formula; symmetry; system; functional; remark; result; experimental value
PbScF7; P-1, #2; -; r²SCAN; -; mass loss as F2 in the first decomposition step 4.9 %; -
Fe4OF6; P42/nmc, #137; -; HSE; -; calculated lowest direct bandgap 3.11 eV; -
HP3-SiS2; -; Ti_Si defect; HSE; -; "acceptor ionization energy (0/1-) 2.52 eV; (0/1-) thermodynamic transition level below the conduction band edge 1.68 eV"; -
YF3; P63/mmc, #194; -; r²SCAN; -; "mean atoms-in-molecules (AIM) charge on Y 2.45 e; mean atoms-in-molecules (AIM) charge on F -0.82 e"; -
diamond cubic Si; -; O_i–O_i; HSE; -; binding energy for (O_i–O_i)^{0} formed from O_i^{0} + O_i^{0} (positive if bound) 0.39 eV; -
Ca2AlSi; Amm2, #38; -; r²SCAN; -; "reflectance at 450 nm 43 %; reflectance at 550 nm 46 %; reflectance at 633 nm 51 %; reflectance at 650 nm 52 %"; -
Y(SeO3)F; P21/m, #11; V_O defect, 2e site at (0.08, 0.25, 0.48), most favorable growth conditions for the defect; r2SCAN with HSE06 band edges; further charges may be stable; "defect formation energy ΔHD,q (q = +2, EF = EV) -1.80 eV; defect formation energy ΔHD,q (q = +1, EF = EV) -0.46 eV; defect formation energy ΔHD,q (q = 0, EF = EV) 1.61 eV"; -
Cd2SbAs; Pca21; -; HSE; -; calculated lowest direct bandgap 0.70 eV; -
O0.6667Sn0.3333 glass; -; C_O defect; HSE; "this method failed its lab check; a learned potential made the glass; only 2 of 6 sites gave a value"; "standard deviation over sites of the +2/+1 transition level above the valence band edge 0.03 eV; standard deviation over sites of the +1/0 transition level above the valence band edge 0.08 eV; standard deviation over sites of the -1/-2 transition level above the valence band edge 0.41 eV; standard deviation over sites of the 0/-2 transition level above the valence band edge 0.12 eV"; -
Cd5TeSe4; P3m1; -; r2SCAN with spin–orbit coupling; The undoped crystal's own electrons and holes change the coefficient by 10 μV/K or more up to 10¹⁹ per cm³ at 600 K and up to 10¹⁹ at 900 K, and the second set's often at heavier doping and lower temperature too. Those values, of which some even have their sign reversed, hang on the gap, and on giving electrons and holes the same relaxation time. r2SCAN usually makes a gap too narrow. HSE06 gives these bands a gap of 0.58 eV; "intrinsic carrier concentration at 300 K 2.9e+16 cm^-3; intrinsic carrier concentration at 600 K 6.9e+17 cm^-3; intrinsic carrier concentration at 900 K 2.7e+18 cm^-3"; -
cubic Heusler Mn3Ge; Fm-3m; -; DFT-LDA; -; net magnetic moment μ 0.33 μB/atom; Mn3Ge (D0_22, I4/mmm): saturation moment per atom 0.23 μB (298 K, composition Mn3.4Ge)
Ho2CTe; P63/mmc, #194; (10-12)-oriented surface; r2SCAN+rVV10; -; surface formation energy 1.18 J/m2; -
Ba2AgCuS2F2; P-4m2; -; r²SCAN; signs depend on the cell's orientation; second-order NLO tensor element d31 0.52 pm/V; -
Ti2Rh2In; P4/mbm; -; r²SCAN; -; "reflectance at 450 nm 53 %; reflectance at 550 nm 59 %; reflectance at 633 nm 58 %; reflectance at 650 nm 58 %"; -
LiTa3Os4; R-3m; (10-11) surface; r²SCAN; -; surface formation energy 3.12 J/m2; -
PbFCl-type NdSF; -; -; r2SCAN with spin–orbit coupling; -; ratio of electrical conductivity to relaxation time at 900 K without doping 0.00035 ×10¹⁸ per Ω m s; -
C15 YRh2(110)/orthorhombic antiperovskite Sr3SiO(100); -; -; r2SCAN+rVV10; this method failed a lab check: work of separation; work of separation (WoS) 2.12 J/m2; -
RbSeO3F; Pnma; -; r²SCAN; -; "mh* along b 14 mₑ; mh* along a 19 mₑ; hole effective mass along c 21 mₑ"; -
Sc4SnSbN; Cmcm, #63; -; r²SCAN; -; "principal EFG component Vzz at the N site 2.39 ×10²¹ V/m²; asymmetry parameter η of the N EFG tensor 0.00; size of the N NMR quadrupolar coupling CQ 1.18 MHz; highest N NQR frequency 0.886 MHz"; -
ScMg11; P-62m, #189; spin-restricted; r²SCAN; -; mean atomic volume 22.8 Å³/atom; -
olivine-type BeAl2O4; -; -; r²SCAN; -; largest principal value of the lattice thermal conductivity tensor at 300 K calculated with the r²SCAN functional 34.45 W m-1 K-1; -
PtCu3; P63/mmc, #194; -; HSE; -; density of states within about 0.2 eV of the Fermi energy 0.198 states/eV per atom; -
KPt2F11; Ibam; -; r²SCAN; -; "Curie temp. 5.9 K; magnetic transition temperature (MFA) 10 K; paramagnetic Curie temperature θp 10 K; magnon energy bandwidth 13 meV; stiffness constant D in the magnon dispersion E = Dq² 15 meV Å²; exchange stiffness coefficient 0.05 pJ/m"; -
KRhSe2; R-3m, #166; (11-20)-oriented surface, thickness t = 5.8 Å; HSE; doubtful; vacuum work function 3.92 eV; -
SrBiO3; C2/m, #12; -; HSE06 with spin–orbit coupling; -; "ratio of electrical conductivity to relaxation time at 600 K without doping 0.00073 ×10¹⁸ per Ω m s; ratio of electrical conductivity to relaxation time at 900 K without doping 0.030 ×10¹⁸ per Ω m s"; -
Cu2ZnF6; Pnnm, #58; -; r²SCAN; -; "elastic modulus c44 25.9 GPa; elastic modulus c55 28.6 GPa; elastic modulus c66 28.2 GPa"; -
Rb2Sr3Cl8; C2/m, #12; -; an estimate of Ce³⁺'s light (PBEsol ΔSCF and a learned potential's force constants); -; "estimated Stokes shift of the Ce³⁺ emission 0.19 eV; estimated PL linewidth of each Ce(III) doublet component at T = 300 K 170 meV"; -
Ti3Sn7O20; Cmmm, #65; -; HSE06, with r2SCAN's spin-orbit correction; -; calculated cell absorber Eg 3.71 eV; -
carlfriesite (CaTe3O8); -; -; r2SCAN+rVV10; -; net magnetic moment μ 0.00 μB/atom; -
KZnB3O6; P-1; -; r²SCAN; -; "vibrational free energy at 50 K 106 meV atom⁻¹; vibrational free energy at 100 K 104 meV atom⁻¹; vibrational free energy at 200 K 96 meV atom⁻¹; vibrational free energy at 298 K 82 meV atom⁻¹; vibrational free energy at 600 K 11 meV atom⁻¹; vibrational free energy at 1000 K -133 meV atom⁻¹"; -
K3PmSm2Se6; C2/m; -; r2SCAN+rVV10; -; "distance between the nearest samarium and selenium atoms 2.93 Å; distance between the nearest promethium and selenium atoms 2.95 Å; distance between the nearest potassium and selenium atoms 3.28 Å"; -
CdZnS2; P-4m2; -0.8% uniaxial strain along [001]; MS1; -; "elastic strain energy 0.136 meV atom⁻¹; applied uniaxial stress (σ > 0 for tension) -0.190 GPa"; -